Calculated properties

Crystal  Space group  System  Functional  Result  measured
TlTa2Se4  Imm2  -  r2SCAN  magnetic moment 0.00 μB/atom  -
HfFe4As2  P4_2/mnm  -  r2SCAN  crystal density 9.42 g/cm³; signed distance to the hull of all other phases (positive above) 91 meV atom⁻¹; cohesive energy Ec 4.67 eV atom⁻¹; total DOS at the Fermi energy 0.59 per eV per atom  -
YIr2B2  Fddd  -  PBE  crystal density 11.16 g/cm³; signed distance to the hull of all other phases (positive above) -55 meV atom⁻¹; cohesive energy Ec 7.02 eV atom⁻¹; total DOS at the Fermi energy 0.48 per eV per atom  -
SiPO3N  R3  -  r2SCAN  crystal density 1.87 g/cm³; signed distance to the hull of all other phases (positive above) 62 meV atom⁻¹; cohesive energy Ec 5.66 eV atom⁻¹  -
RbBiCr2O8  C2/m  -  r²SCAN+rVV10  magnetic moment 0.00 μB/atom  -
KBaAsO4  Pnma  -  r2SCAN  crystal density 4.43 g/cm³; signed distance to the hull of all other phases (positive above) -21 meV atom⁻¹; cohesive energy Ec 4.75 eV atom⁻¹  -
Ti2SbTe2  P-3m1  -  r²SCAN+D4  magnetic moment 0.00 μB/atom  -
Li2MgF4  R-3m  -  r²SCAN+rVV10  exfoliation energy per unit area 44.6 meV/Å^2  -
TaAs  I41md  -  PBEsol  volume per atom 17.1 Å3/atom  -
VMo2Si6  Fmmm  no spin  r2SCAN  formation energy from the elements -0.44 eV atom⁻¹  -
PdAu2Ag  P2/m  -  PET-OMAD-S (machine-learned potential)  bulk modulus 158 GPa  -
IrO2  P42/mnm  -  PBE  volume per atom 10.8 Å3/atom  volume = 10.68 Å³/atom (diffraction)